Simulation summary

According to r2SCAN, Al₂Sr₃As₄ [C2/c, No. 15] has a volume of 27.0 Å³/atom.
According to HSE06, Nb₅Ba₂O₉ [P4/mmm, No. 123] ((001) in-plane biaxial strain of +1%) has a volume of 13.4 Å³/atom. Experiment gives unstrained Nb5Ba2O9 (P4/mmm) a volume of 13.29 Å³/atom (diffraction).
At the r2SCAN level, Ca₂As [I4/mmm, No. 139] (ISPIN = 1) shows a volume of 27.3 Å³/atom.
According to HSE06, GdAgOSe [P4/nmm] has a volume of 18.7 Å³/atom.
At the PBEsol level, Zn₂Ru₃Ta [P4/mmm, No. 123] shows a volume of 14.0 Å³/atom.
At the r2SCAN+rVV10 level, CaPb3Te4 [R-3m] shows a volume of 33.8 Å³/atom.
According to r2SCAN, BiLiS₂ [Fdd2, No. 43] has a volume of 21.7 Å³/atom.
At the rev-vdW-DF2 level, Nb₂BiTe₃ [P-3m1, No. 164] shows a volume of 25.1 Å³/atom.
According to HSE06, Ag₃Ir₂Sc₃ [P-62m, No. 189] has a volume of 18.5 Å³/atom.
According to r2SCAN, Y₄P₃Te [P6₃/mmc, No. 194] has a volume of 24.4 Å³/atom.
At the r2SCAN level, Cu₃Te₄ [C2/m, No. 12] shows a volume of 22.1 Å³/atom.
At the r2SCAN level, PtRh₃Mn [P2₁/m, No. 11] shows a volume of 14.1 Å³/atom.